Q: What does DFT-r2SCAN give for Y3IrPd2Sn3 [P-62m]?
A: The atomic volume is 21.6 Å3/atom.

Q: What does DFT-r2SCAN give for BaAg₂ZnF₈ [P1̄]?
A: The max. atomic-sphere spin moment ms is 0.55 Bohr magnetons.

Q: What does DFT-r2SCAN give for La2Zn15Ga2 [R-3m]?
A: The real part of the dielectric function at 633 nm is -3.9 and the absorptive part ε2 of the complex permittivity for 633 nm light is 44.

Q: What does DD-RSH-CAM give for the point defect Cl_O in AlGeO₃ [P3̄1m] (remark: further charges may be stable)?
A: The trap level Et − Ev (+/-) is 4.92 eV and the trap depth Ec − Et (+/-) is 1.94 eV.

Task: estimate the r2SCAN+rVV10 result for PdS₂ [R3̄m].
Answer: computed VBM–CBM gap 0.42 eV
In the lab, PdS2 (Pbca) shows a band gap of 0.7 eV.

Q: What does DFT-r2SCAN give for L12 Ni₃Pt?
A: The CIE 1976 lightness is 87, the CIE 1976 a* coordinate is -1, the CIELAB b* is 1 and the C* value in CIELAB color space is 1.

Q: What does r2SCAN+rVV10 give for C₆H₈N₁₂Zn [P1̄]?
A: The density-of-states mass of conduction electrons is 7.0 m₀, the CB effective density of states at 300 K is 4.6e+20 cm⁻³, the CB1–CB2 separation is 0.03 eV, the mh* is 20 m₀, the valence-band density-of-states effective mass is 13 m₀ and the effective density of states at the valence band edge at 300 K is 1.1e+21 cm⁻³.

Task: estimate the DFT-r2SCAN result for HfTaCr [Imma].
Answer: small-sphere absorption in water over the 400–700 nm range 13 μm²/μm³ and small-sphere absorption in water over the 700–1350 nm range 3.6 μm²/μm³